ε-indium(II) selenide(10-12) by r2SCAN+rVV10 (remark: may be polar) -> surface energy 0.68 J/m2
boron nitride, diffusion of interstitial Al, hexagonal, q = +3 by RPA+ on r2SCAN's orbitals (remark: this method missed its lab check) -> migration barrier (within the (0 0 1) plane) 0.48 eV
strontium hafnium oxide (space group Cmcm) by GW (G₀W₀@r2SCAN) -> computed least direct gap 6.33 eV, quasiparticle weight at valence top 0.77, quasiparticle weight at conduction bottom 0.84, computed band gap with spin-orbit coupling 6.29 eV, computed least direct gap with spin-orbit coupling 6.29 eV; vs observed: SrHfO3 (Pnma): band gap = 6.1 eV (film, spectroscopic ellipsometry); SrHfO3 (cubic perovskite, Pm-3m): band gap = 6.1 eV
perovskite lutetium chromite by r2SCAN+U -> mean spins with what they induce (Cr) 3 μB
GaAg2BSe4 (space group I-4) by DFT-r2SCAN -> electron mass (in the ab plane) 0.14 m_e, electron mass (along c) 0.13 m_e
BaRhIn (space group P213) by DFT-r2SCAN -> plasma frequency 1.99 eV, rms Fermi velocity 2.87 ×10⁵ m/s, resistivity times mean free path 37.8 ×10⁻¹⁶ Ω m²
Sc2GeN (space group R-3m), neutral N vacancy, N-rich by DFT-r2SCAN -> formation energy 5.10 eV
Zn4Pt15Ni (space group P4/mmm) by DFT-r2SCAN -> states at the Fermi level per eV per atom of its element (Ni 3d) 1.85, states at the Fermi level per eV per atom of its element (Pt 5d) 0.87, states at the Fermi level per eV per atom of its element (Zn 3d) 0.015
RhTeCl (space group C2/m), holes in the valence band by r2SCAN + SOC (remark: The undoped crystal's own electrons and holes change the coefficient by 10 μV/K or more up to 10¹⁸ per cm³ at 600 K and up to 10¹⁹ at 900 K, and the second set's often at heavier doping and lower temperature too. Those values, of which some even have their sign reversed, hang on the gap, and on giving electrons and holes the same relaxation time. r2SCAN usually makes a gap too narrow. HSE06 gives these bands a gap of 1.63 eV) -> Seebeck coefficient at 900 K (doping 1e+18 per cm³) -136 μV/K, Seebeck coefficient at 900 K (doping 1e+19 per cm³) 456 μV/K, Seebeck coefficient at 900 K (doping 1e+20 per cm³) 364 μV/K, Seebeck coefficient at 900 K (doping 1e+21 per cm³) 173 μV/K
Fe3SnV2P6O24 (space group P1) by r2SCAN+U -> spin polarisation at Fermi level -100 %
AuBaSb3 (space group P2_1/m) by r2SCAN+rVV10 -> electrons per atom (filled shells, Ba 5p) 6.0, band centre from the Fermi level (filled shells, Ba 5p) -14.14 eV, electrons per atom (filled shells, Au 5d) 9.7, band centre from the Fermi level (filled shells, Au 5d) -5.07 eV, electrons per atom (filled shells, Sb 5s) 1.8, band centre from the Fermi level (filled shells, Sb 5s) -9.35 eV
HfMgN2 (space group I4_1/amd) by DFT-r2SCAN -> static dielectric constant 43.0
TiMnIrGe (space group F-43m) by DFT-r2SCAN -> energy above hull 134 meV/atom, cohesive energy 5.23 eV/atom, density 11.48 g/cm³, formation energy with spin-orbit coupling -0.495 eV/atom
CoIrSi (space group P4/nmm) by DFT-r2SCAN -> states at the Fermi level per eV per atom of its element (Co 3d) 1.21, states at the Fermi level per eV per atom of its element (Ir 5d) 0.49, states at the Fermi level per eV per atom of its element (Si 3p) 0.11
CdTbRbTe3 (space group Cmcm) by r2SCAN+rVV10 (remark: without LO-TO splitting) -> highest zone-center phonon frequency 168 cm-1
I4/mmm Pt2Si(100) on C2/c Lu2SiO5(11-1) by r2SCAN+rVV10 (remark: this method failed a lab check: work of separation) -> work of separation 1.14 J/m²
FeLaB (space group P4/nmm) by r2SCAN+rVV10 -> field gradient Vzz (La) -19.8 ×10²¹ V/m², field gradient's asymmetry (La) 0.00, quadrupole coupling size (La) 98.7 MHz, highest NQR line (La) 21.1 MHz, field gradient Vzz (Fe) 0.43 ×10²¹ V/m², field gradient's asymmetry (Fe) 0.00
C8H8O (space group P2_1/c) by r2SCAN+rVV10 -> energy above hull 159 meV/atom, cohesive energy 5.04 eV/atom, density 1.30 g/cm³
C26H22Br2N2O2 (space group P-1) by r2SCAN+rVV10 -> electron density of states mass 6.7 m_e, effective density of conduction states at 300 K 4.4e+20 per cm³, distance to the next conduction band 0.22 eV, hole mass 10 m_e, hole density of states mass 9.3 m_e, effective density of valence states at 300 K 7.1e+20 per cm³
Ni2In3 (space group P-3m1), +2.4% uniaxial strain along [0001], other dimensions held by CHGNet 0.3.0 (machine-learned potential) -> energy relative to the unstrained cell 4.332 meV/atom, uniaxial stress, positive in tension 2.879 GPa
germanium ditelluride (space group P-3m1) by r2SCAN, from the optical spectrum -> plasma energy of the free electrons 8.26 eV
CuPt7Pd4 (space group P-3m1) by DFT-r2SCAN -> states at the Fermi level 1.59 per eV per atom
BaSiTe3 (space group P-1) by HSEsol -> computed band gap 1.44 eV
MnGeF6 (space group R-3) by r2SCAN+U -> quadrupole coupling size (Ge) 1.62 MHz, highest NQR line (Ge) 0.271 MHz, field gradient Vzz (F) 15.3 ×10²¹ V/m², field gradient's asymmetry (F) 0.15